Tl$_{5}$Zr$_{2}$F$_{13}$ (C2/m, monoclinic) was studied in r2SCAN, where its calculated min. direct gap (incl. SOC) equals 4.43 eV.
Within r2SCAN, LiSrScF$_{6}$ (P$\bar{3}$1c, trigonal) is found to have an energy above the convex hull of 28 meV per atom, a cohesion energy of 5.41 eV atom⁻¹ and a ρ$_{calc}$ of 3.33 g/cm3.
Within HSE06, CaBi$_{2}$MnO$_{6}$ (R3, rhombohedral) is found to have a high-frequency dielectric constant ε$_{∞}$ of 5.88, an optical refractive index of 2.42, a birefringence of 0.071, a R (below E$_{g}$) of 0.173 and an electronic polarizability α$_{e}$ of 19.8 Å³ per formula unit.
Ru in an interstitial position in 4H-silicon carbide was studied in r2SCAN with HSE06 band edges, where its number of unpaired electrons per defect of charge +2 equals 0.00, its number of unpaired electrons per defect of charge +1 equals 1, its number of unpaired electrons per defect of charge 0 equals 0.00, its number of unpaired electrons per defect of charge -1 equals 1 and its number of unpaired electrons per defect of charge -2 equals 0.00.
a film of YB$_{12}$ on InGaAs$_{2}$ (110) was studied in r2SCAN with HSE06 band edges (remark: this method failed its lab check), where its Schottky barrier Φ$_{p}$ equals 0.70 eV.
Lu5YO9 (P31m) (on the lattice of La5YO9) was studied in HSE06, where its calculated E$_{g}$ equals 4.44 eV.
Within r2SCAN, NaCm3SiS7 (P63) is found to have a d$_{NN}$(Si–S) of 2.10 Å, a d$_{NN}$(Na–S) of 2.71 Å and a shortest Cm–S bond length of 2.84 Å.
Fe$_{3}$NiAs$_{4}$ (Pm, monoclinic) was studied in r2SCAN, where its fractional change in magnetic moment per fractional change in volume equals 2.29 and its bulk modulus −V(∂P/∂V) equals 98.7 GPa.
BaAlGaTe$_{4}$ (P$\bar{4}$2m, tetragonal) was studied in N12, where its directional harmonic mean hole mass ⟨1/m$_{h}$*⟩⁻¹ equals 0.311 m_e, its Γ-point frequency of the computational cell's topmost phonon branch equals 326.8 cm⁻¹ and its enthalpy of mixing ΔH$_{mix}$ from the P4/nbm end members BaAl$_{2}$Te$_{4}$ and BaGa$_{2}$Te$_{4}$ equals 1.572 meV per atom.
Within HSE06 + spin-orbit coupling, CuAlOSe (P4/nmm, tetragonal) is found to have an undoped a-axis Seebeck coefficient at 300 K of 67 uV/K, an undoped a-axis Seebeck coefficient at 600 K of 77 uV/K, an undoped a-axis Seebeck coefficient at 900 K of 72 uV/K, an intrinsic S$_{cc}$(300 K) of -12 uV/K, an intrinsic S$_{cc}$(600 K) of -19 uV/K and an intrinsic S$_{cc}$(900 K) of -15 uV/K.
In the lab, VPt3 (I4/mmm) shows a formation enthalpy of -110 kJ/mol (direct synthesis calorimetry at 1473 K). Within rVV10, TiAl3-type VPt$_{3}$ is found to have a heat of formation of -0.42 eV atom⁻¹.
Within r2SCAN, Mg$_{2}$Rh$_{5}$PtB$_{2}$ (P4/mbm, tetragonal) is found to have a resistivity × MFP, worst axis of 21.5 ×10⁻¹⁶ Ω m².